crystal & space group & case & method & remark & result & observed \\
\hline
Sr2Mn3As2O2 & I-4m2 & - & r2SCAN & - & mass per unit volume 5.442 g/cc; nearest-neighbor distance averaged over all atoms 2.403 Å; lattice parameter along the a axis 4.116 Å; unit cell dimension c 18.80 Å; average distance from the Sr site to its 4 nearest neighbors 2.628 Å & - \\
InGeO3 & P-31m, #162 & hole carriers & r2SCAN + SOC & - & peak τ-scaled power factor σS²/τ at 300 K under the constraint abs(S) ≥ 100 μV K⁻¹ 12 ×10¹⁰ W/(m K² s) & - \\
CuAg2Al6 & Immm & - & r2SCAN & - & copper 3d density of states at the Fermi energy per eV per copper atom 0.057; silver 4d density of states at the Fermi energy per eV per silver atom 0.036; aluminum 3p density of states at the Fermi energy per eV per aluminum atom 0.31 & - \\
Ge4Se3S & P-1 & Ge vacancy, site 2i at 0.24 0.87 0.38, in the growth that favours it most & r2SCAN+rVV10 with HSE06 band edges & - & formation energy in the +2 charge state with the Fermi level at the valence band maximum 1.67 eV; formation energy in the +1 charge state with the Fermi level at the valence band maximum 2.26 eV; formation energy in the 0 charge state with the Fermi level at the valence band maximum 1.50 eV; formation energy in the -2 charge state with the Fermi level at the valence band maximum 1.82 eV & - \\
Ca(SCN)2·2H2O & Pnma, #62 & hole carriers & r2SCAN + SOC & - & thermoelectric power at 300 K and a carrier density of 1e+18 cm⁻³ 711 μV/K; thermoelectric power at 300 K and a carrier density of 1e+19 cm⁻³ 512 μV/K; thermoelectric power at 300 K and a carrier density of 1e+20 cm⁻³ 314 μV/K; thermoelectric power at 300 K and a carrier density of 1e+21 cm⁻³ 122 μV/K & - \\
TiAu4Zn & C2/m, #12 & - & r2SCAN & - & computed band gap 0.00 eV & - \\
SrCaPt2Mg & Imm2 & on the lattice of SrCaPt2Ga & PBEsol & - & wavenumber of the lowest-lying optical phonon at the Brillouin zone centre (negative if imaginary) 79.10 cm-1 & - \\
MnFeCo3PtNi2 & P2/m, #10 & +2.4% (001) biaxial strain & PBEsol & - & magnetization M 1.51 Bohr magnetons per atom & - \\
Mg4VO5 & P-3m1, #164 & - & r2SCAN+U & - & compression modulus 170 GPa & - \\
T′-La4Ni3O8 & - & - & r2SCAN+U & - & shear modulus G 60.4 GPa; modulus of elasticity 159 GPa; Poisson's ratio ν 0.31; mass per unit volume 6.87 g/cc; incompressibility K 140 GPa; universal anisotropy index (5G_V/G_R + K_V/K_R − 6) 1.6 & bulk modulus 134 GPa (synchrotron powder XRD in a diamond anvil cell) \\
Rb4BaOF4 & I4/m, #87 & - & r2SCAN & - & E_f -2.67 eV per atom & - \\
Rb2C2O4 & Pbam, #55 & hole carriers & r2SCAN + SOC & The holes are so heavy that they may hop rather than move in bands, which the calculation assumes & maximum S²σ/τ at 300 K 11 ×10¹⁰ W/(m K² s); maximum S²σ/τ at 600 K 11 ×10¹⁰ W/(m K² s); maximum S²σ/τ at 900 K 9.2 ×10¹⁰ W/(m K² s) & - \\
Zr2CoRu & P4/mmm, #123 & - & r2SCAN & - & d ln M/d ln V 1.78; incompressibility K 160 GPa & - \\
Rb2SrV4O12 & P4/nbm, #125 & - & r2SCAN shifted to the HSE06 gap & - & ordinary-ray index of refraction at a wavelength of 589 nm 1.85; refractive index along the c axis at 589 nm 1.95 & - \\
β-Ga2O3 & - & - & r2SCAN & - & distance to the convex hull 0.0 meV/atom; cohesion energy 4.93 eV per atom; mass per unit volume 5.93 g/cc & cohesive energy 4.94 eV per atom (heats of formation), density 5.88 g/cm³ (β, X-ray density) \\
In2Zr8N9 & R-3m, #166 & - & r2SCAN & - & weighted surface energy of the Wulff shape 0.56 J m-2; flatness of the equilibrium crystal habit 6; sphericity of the equilibrium crystal shape 0.56; formation energy ΔE_f for a 5 nm crystallite -1.552 eV per atom & - \\